Q: What does hybrid DFT (HSE06) give for ordered YHf0.5Ti1.5Ir2 [C222] (uniaxial [100] strain of +0.8%)?
A: The volume per atom is 19.8 Å3/atom.

Q: What does r2SCAN+U give for K2NiTeO6 [R3]?
A: The volume per atom is 13.9 Å3/atom.

Task: estimate the DFT (r2SCAN) result for MgY2O4 [Cmce].
Answer: volume per atom 12.2 Å3/atom

Q: What does r2SCAN-L give for YGa3Al2 [P-3m1]?
A: The volume per atom is 18.5 Å3/atom.

Q: What does DFT (r2SCAN) give for ScNiB2 [Pnma]?
A: The volume per atom is 10.3 Å3/atom.

Q: What does DFT-PBEsol give for ordered BeZnS0.5Te1.5 [Pm]?
A: The volume per atom is 22.7 Å3/atom.

Task: estimate the PET-OMat-S (machine-learned potential) result for zinc-blende magnesium selenide ((001)-plane biaxial strain: +3%).
Answer: volume per atom 27.4 Å3/atom

Task: estimate the DFT (r2SCAN) result for HoTiGe [P4/nmm].
Answer: volume per atom 20.7 Å3/atom
Measurements on it find a volume of 20.34 Å³/atom (diffraction).

Task: estimate the DFT (r2SCAN) result for TiWN2 [P-6m2].
Answer: volume per atom 9.9 Å3/atom

Q: What does DFT-PBEsol give for L12 MnPt3 ((111)-plane biaxial strain: +2%)?
A: The volume per atom is 14.9 Å3/atom.
In experiments on unstrained MnPt3 (Pm-3m), the volume is 14.80 Å³/atom (diffraction).

Q: What does DFT-PBEsol give for Cs2AgTlCl2F4 [I4/mmm]?
A: The volume per atom is 23.0 Å3/atom.

Q: What does DFT (r2SCAN) give for cubic Laves phase LuAl2 [Fd-3m]?
A: The volume per atom is 19.0 Å3/atom.

Task: estimate the DFT (r2SCAN) result for Cd2STe [I-42d].
Answer: volume per atom 30.0 Å3/atom

Task: estimate the mBEEF result for Ta2WSi2 [P4/mbm].
Answer: volume per atom 14.8 Å3/atom

Task: estimate the EAM (force field) result for Pt5Au [Cmmm].
Answer: volume per atom 15.4 Å3/atom

Task: estimate the r2SCAN+SOC result for Hf2CuAl [Pmmm].
Answer: volume per atom 17.5 Å3/atom